First-principles data

YMg2Au8 intermetallic in #12
functional: DFT (r2SCAN)
ΔE_hull: 29 meV atom⁻¹
E_coh: 3.70 eV/atom
DOS at the Fermi level: 0.26 per eV per atom
bare Sommerfeld coefficient: 6.6 mJ/(mol K²)
D_calc: 14.17 g cm⁻³
heat of formation with spin-orbit effects included: -0.531 eV/atom

KTbGeS4 in #4
functional: r2SCAN+rVV10
vibrational entropy S_vib at T = 50 K: 28.0 J/(mol K)
vibrational entropy S_vib at T = 100 K: 80.5 J/(mol K)
vibrational entropy S_vib at T = 200 K: 166.6 J/(mol K)
vibrational entropy S_vib at T = 298 K: 227.5 J/(mol K)
vibrational entropy S_vib at T = 600 K: 343.7 J/(mol K)
vibrational entropy S_vib at T = 1000 K: 431.2 J/(mol K)

Ni2Te in Cmcm, +0.5% biaxial strain in the (010) plane
functional: PBEsol+DMFT
electronic specific heat coefficient: 10.935 mJ/(mol K²)

CaTiO3 in P21/c
functional: DFT (r2SCAN)
heat capacity Cv at 50 K: 11.0 J/(mol K)
heat capacity Cv at 100 K: 36.5 J/(mol K)
heat capacity Cv at 200 K: 74.5 J/(mol K)
heat capacity Cv at 298 K: 94.5 J/(mol K)
heat capacity Cv at 600 K: 115.0 J/(mol K)
heat capacity Cv at 1000 K: 121.0 J/(mol K)
lab value: CaTiO3 (Pnma): heat capacity = 98 J/(mol K) (298 K)

aluminum indium nitride AlIn2N3 in #44
functional: PET-OMAD-S (machine-learned potential)
lowest q = 0 optical phonon frequency ν_opt (minus sign if imaginary): 105.3 cm⁻¹
directionally averaged linear coefficient of thermal expansion (CTE) at 300 K: 3.717 ppm/°C
mean Gruneisen parameter ⟨γ⟩ (300 K): 0.757
heat capacity Cp at 300 K: 110.28 J/(mol K)
S_298.15: 113.52 J/(mol K)

Ba7Sr4Ca intermetallic in #12
functional: DFT (r2SCAN)
ΔE_hull: 11 meV atom⁻¹
E_coh: 1.97 eV/atom
DOS at the Fermi level: 0.88 per eV per atom
bare Sommerfeld coefficient: 25.0 mJ/(mol K²)
D_calc: 3.08 g cm⁻³

yttrium tantalate (YTaO4) in #14
functional: DFT (r2SCAN)
vibrational entropy S_vib at T = 50 K: 7.8 J/(mol K)
vibrational entropy S_vib at T = 100 K: 29.4 J/(mol K)
vibrational entropy S_vib at T = 200 K: 77.4 J/(mol K)
vibrational entropy S_vib at T = 298 K: 118.8 J/(mol K)
vibrational entropy S_vib at T = 600 K: 208.8 J/(mol K)
vibrational entropy S_vib at T = 1000 K: 281.4 J/(mol K)
lab value: YTaO4 (M' monoclinic, P2/c): standard entropy = 115.6 J/(mol K) (powder, 298 K, cryogenic heat capacity measurements)

europium uranium nitride EuU4N5 in #166
functional: DFT (r2SCAN)
ΔE_hull: 21 meV atom⁻¹
E_coh: 6.30 eV/atom
DOS at the Fermi level: 0.73 per eV per atom
bare Sommerfeld coefficient: 17.2 mJ/(mol K²)
D_calc: 12.9 g cm⁻³
heat of formation with spin-orbit effects included: -1.540 eV/atom

HfZn intermetallic in #221
functional: r2SCAN, harmonic
upper edge divided by lower edge of the lowest-frequency gap in the r2SCAN phonon spectrum (set to 1 without a gap): 1
phonon zero-point energy computed with the r2SCAN functional: 24.9 meV atom⁻¹
S_vib(298 K, r2SCAN): 77.0 J/(mol K)

cesium zinc scandium sulfide CsZnScS3 in #63
functional: r2SCAN+rVV10, harmonic
upper edge divided by lower edge of the lowest-frequency gap in the r2SCAN phonon spectrum (set to 1 without a gap): 1
phonon zero-point energy computed with the r2SCAN functional: 35.1 meV atom⁻¹
S_vib(298 K, r2SCAN): 195.6 J/(mol K)

strontium magnesium silicide Sr11Mg2Si10 in #12
functional: DFT (r2SCAN)
ΔE_hull: 6 meV atom⁻¹
E_coh: 3.55 eV/atom
DOS at the Fermi level: 0.14 per eV per atom
bare Sommerfeld coefficient: 7.8 mJ/(mol K²)
D_calc: 3.33 g cm⁻³

BaMgTe2O7 in #40
functional: DFT (r2SCAN)
heat capacity Cv at 50 K: 40 J/(mol K)
heat capacity Cv at 100 K: 91 J/(mol K)
heat capacity Cv at 200 K: 167 J/(mol K)
heat capacity Cv at 298 K: 209 J/(mol K)
heat capacity Cv at 600 K: 254 J/(mol K)
heat capacity Cv at 1000 K: 266 J/(mol K)

La6Bi3SbTe2 in #12
functional: r2SCAN+rVV10
ΔE_hull: 6 meV atom⁻¹
E_coh: 4.95 eV/atom
DOS at the Fermi level: 0.38 per eV per atom
bare Sommerfeld coefficient: 10.8 mJ/(mol K²)
D_calc: 7.22 g cm⁻³
heat of formation with spin-orbit effects included: -1.537 eV/atom

Ca3NpHf2N6 in C2/m
functional: DFT (r2SCAN)
ΔE_hull: 18 meV atom⁻¹
E_coh: 6.04 eV/atom
DOS at the Fermi level: 0.09 per eV per atom
bare Sommerfeld coefficient: 2.5 mJ/(mol K²)
D_calc: 8.06 g cm⁻³
heat of formation with spin-orbit effects included: -1.705 eV/atom

W2V2STe7 in P3m1
functional: PBEsol+DMFT
electronic specific heat coefficient: 39.89 mJ/(mol K²)

Ti2MoGe2 in P4/mbm
functional: PBEsol+DMFT at 600 K with a fixed double counting
spectral weight on magnetic ions normalised to the total at the poorer edge of the DMFT energy gap, assigned 0 if there is no gap or a broad band sets it: 0.00 %
electronic heat capacity coefficient by DMFT: 4.65 mJ/(mol K²)